First-principles data

Calculations on CoPd2Sn4 (R-3m) with r2SCAN yield a states at the Fermi level of 0.42 per eV per atom.
With r2SCAN, we obtain for the (001) tetragonal MnTa$_2$ surface (I4/mmm, tetragonal) (thickness t = 14.5 Å) a computed band gap of 0.00 eV.
With HSE06, we obtain for imiterite HgAg$_2$S$_2$ a computed least direct gap of 1.46 eV, a computed band gap with spin-orbit coupling of 1.45 eV and a computed least direct gap with spin-orbit coupling of 1.45 eV.
With PET-OMAD-S (machine-learned potential), we obtain for C49 HfGe$_2$ (uniaxial strain ε = +1.5% along [100]) a volume of 17.5 Å³/atom. In the lab, unstrained HfGe2 (Cmcm) shows a volume of 18.03 Å³/atom (diffraction).
With HSE06, we obtain for SrIn(BO3)2 (R-3) a sizes of the largest moments within atomic spheres (O) of 0.12 μB.
With WC, we obtain for a Co-on-Pd substitution (site 3 of 4) in tetragonal Pd$_9$ZrCa$_2$ (P4/mmm, tetragonal) (sublattice concentration 1/18) a density of states within about 0.4 eV of the Fermi level of 0.646 states/eV per atom, a spin polarisation near the Fermi level of -28.15 %, a net spin moment of the cell of 2.565 μB and a largest spin moment on one atom of 1.945 μB.
Calculations on the (101) tetragonal CoFe$_6$Si surface (P4/mmm, tetragonal) (a half layer of Fe termination above 2 Fe and CoSi) with r2SCAN yield a surface energy of 2.61 J/m2.
Calculations on rhombohedral CuLaO$_3$ (R$\bar{3}$c, rhombohedral) with r2SCAN yield an electron density of states mass of 4.2 m_e, an effective density of conduction states at 300 K of 2.2e+20 per cm³, a distance to the next conduction band of its spin of 1.28 eV, a hole mass of 0.61 m_e, a hole density of states mass of 2.8 m_e and an effective density of valence states at 300 K of 1.2e+20 per cm³.
With G₀W₀@r2SCAN (with r2SCAN's spin-orbit coupling added), we obtain for trigonal Hg$_3$BF$_4$AsS (P3m1, trigonal) a computed least direct gap by G0W0 with spin-orbit coupling of 4.11 eV and a computed excess of the least direct gap over the band gap by G0W0 with spin-orbit coupling of 0.51 eV.
Calculations on the (110) cubic Zn$_2$HfSc surface (Fm$\bar{3}$m, cubic) (thickness t = 4.6 Å) with HISS yield a density of states within about 0.2 eV of the Fermi level of 0.586 states/eV per atom.
Calculations on tetragonal Ag$_4$Nb (I4/m, tetragonal) with PET-OMat-S (machine-learned potential) yield a lowest optical phonon at the zone centre (negative if imaginary) of 102.6 cm⁻¹.
With r2SCAN+rVV10, we obtain for Be2Si2AsP3 (C2) a bulk modulus of 97 GPa.
Calculations on rhombohedral MgSiCl$_6$ (R$\bar{3}$, rhombohedral) with LDA yield a hole mass (harmonic mean over directions) of 2.574 m_e.
Calculations on tetragonal InSc$_2$N$_3$ (P4/nmm, tetragonal) with r2SCAN yield a volume of 15.4 Å³/atom.
With r2SCAN, we obtain for ZnCr2O7 (P21) a strongest infrared line of 778 cm-1, a strongest infrared line's intensity of 2057 km/mol, a total infrared intensity of 6292 km/mol and a highest polar longitudinal frequency of 1085 cm-1.
Calculations on monoclinic ZnBa$_2$Si$_2$S$_7$ (C2/c, monoclinic) (temp. 300 K) with r2SCAN+rVV10 yield a lattice thermal conductivity within one 100 nm grain (a) of 1.3 W/(m K), a lattice thermal conductivity within one 100 nm grain (b) of 1.0 W/(m K) and a lattice thermal conductivity within one 100 nm grain (c) of 1.4 W/(m K).
Calculations on orthorhombic SnCdSbP (I2$_1$2$_1$2$_1$, orthorhombic) with r2SCAN + SOC (remark: The undoped crystal's own electrons and holes change the coefficient by 10 μV/K or more up to 10¹⁸ per cm³ at 300 K, up to 10¹⁹ at 600 K and up to 10²⁰ at 900 K, and the second set's often at heavier doping and lower temperature too. Those values, of which some even have their sign reversed, hang on the gap, and on giving electrons and holes the same relaxation time. r2SCAN usually makes a gap too narrow. HSE06 gives these bands a gap of 0.28 eV) yield a undoped conductivity over relaxation time (a, 300 K) of 0.32 ×10¹⁸ per Ω m s, a undoped conductivity over relaxation time (a, 600 K) of 0.95 ×10¹⁸ per Ω m s, a undoped conductivity over relaxation time (a, 900 K) of 1.9 ×10¹⁸ per Ω m s, a undoped conductivity over relaxation time (b, 300 K) of 0.25 ×10¹⁸ per Ω m s, a undoped conductivity over relaxation time (b, 600 K) of 0.78 ×10¹⁸ per Ω m s and a undoped conductivity over relaxation time (b, 900 K) of 1.7 ×10¹⁸ per Ω m s.
With r2SCAN+rVV10, we obtain for rhombohedral Zr$_4$LaSe$_8$ (R$\bar{3}$m, rhombohedral) a resistivity times mean free path along worst axis of 177 ×10⁻¹⁶ Ω m².
With RPBE, we obtain for tetragonal La$_2$GeS (I4$_1$/amd, tetragonal) an adsorption energy of H by RPBE of 0.06 eV.
With r2SCAN, we obtain for the (10$\bar{1}$) 4M-YSeF surface (Se termination above Y (out of YSe) and Se and, on the other side, Se (out of YSe) termination above F) a mean surface energy of 0.64 J/m², a filled surface states above valence top of 0.52 eV and a mean tensile surface stress averaged over directions of 0.9 N/m.
Calculations on orthorhombic Zn$_5$CuLa$_6$ (Immm, orthorhombic) with r2SCAN yield an interband ε2 (0.5 eV) of 44, an interband ε2 (0.75 eV) of 27, an interband ε2 (1 eV) of 26, an interband ε2 (1.25 eV) of 31, an interband ε2 (1.5 eV) of 28 and an interband ε2 (2 eV) of 21.
With HSE06, we obtain for O vacancy in amorphous TeO2 (remark: this method failed its lab check; a learned potential made the glass) a standard deviation over sites of the transition level above valence band (+2/+1) of 0.38 eV, a standard deviation over sites of the transition level above valence band (+1/0) of 0.34 eV, a standard deviation over sites of the transition level above valence band (0/-1) of 0.25 eV, a standard deviation over sites of the transition level above valence band (-1/-2) of 0.31 eV, a standard deviation over sites of the transition level above valence band (+2/0) of 0.22 eV and a standard deviation over sites of the transition level above valence band (0/-2) of 0.27 eV.
With r2SCAN, we obtain for rhombohedral Ga$_5$Co$_8$Fe$_3$ (R$\bar{3}$m, rhombohedral) a states at the Fermi level per eV per atom of its element (Fe 3d) of 0.12, a states at the Fermi level per eV per atom of its element (Co 3d) of 0.39, a states at the Fermi level per eV per atom of its element (Ga 4s) of 0.031 and a states at the Fermi level per eV per atom of its element (Ga 4p) of 0.18.
With r2SCAN+U, we obtain for Ca3Mo2Si3O12 (Ia-3d) a mean Bader basin volume (Ca) of 11.4 Å³, a mean Bader basin volume (Mo) of 12.3 Å³, a mean Bader basin volume (Si) of 2.9 Å³ and a mean Bader basin volume (O) of 13.7 Å³.
Calculations on triclinic C$_7$H$_{12}$AgBrN$_2$O$_7$S (P$\bar{1}$, triclinic) with r2SCAN+rVV10 yield a field gradient Vzz (Ag) of -19.8 ×10²¹ V/m², a field gradient's asymmetry (Ag) of 0.52, a field gradient Vzz (S) of 1.20 ×10²¹ V/m², a field gradient's asymmetry (S) of 0.04, a quadrupole coupling size (S) of 2.02 MHz and a highest NQR line (S) of 1.01 MHz.
With r2SCAN+rVV10, we obtain for Th$_2$N$_2$Te(101) with a La$_2$O$_2$S(0001) overlayer, lattice match 2 a work of separation of 0.931 J/m², a shortest distance across of 2.35 Å and an interface dipole of 0.804 eV.
With PBEsol, we obtain for a W-on-Ta substitution in rhombohedral TaHfC$_2$ (R$\bar{3}$m, rhombohedral) (sublattice concentration 1/7) a density of states within about 0.4 eV of the Fermi level of 0.278 states/eV per atom.
Calculations on orthorhombic MgNiMoO$_9$P$_2$ (Pnma, orthorhombic) with r2SCAN+U yield a quadrupole coupling size (Ni) of 3.92 MHz, a highest NQR line (Ni) of 1.99 MHz, a field gradient Vzz (Mo) of -14.4 ×10²¹ V/m², a field gradient's asymmetry (Mo) of 0.66, a quadrupole coupling size (Mo) of 7.65 MHz and a highest NQR line (Mo) of 2.14 MHz.
Calculations on the (001) surface of SrNi4P2 (P42/mnm) (7.0 Å film) with vdW-DF-cx yield a work function of 3.08 eV.
With r2SCAN, we obtain for the (110) surface of CoPtNi3Al3 (P4mm) (4.0 Å film) a surface energy of 1.99 J/m2.
With r2SCAN+U, we obtain for Cu1 Ni2 O6 Te1 (P1) (600 K) a cubic forces at classical thermal displacements percent of harmonic of 21, a four phonon percent of heat carrying phonons scattering of 11 and a tunnelling percent of conductivity of 11.
With PBEsol, we obtain for Sn substituting for In in rock-salt InAs (Fm-3m) (1 in 16) (remark: doubtful) a substitution energy of -0.24 eV.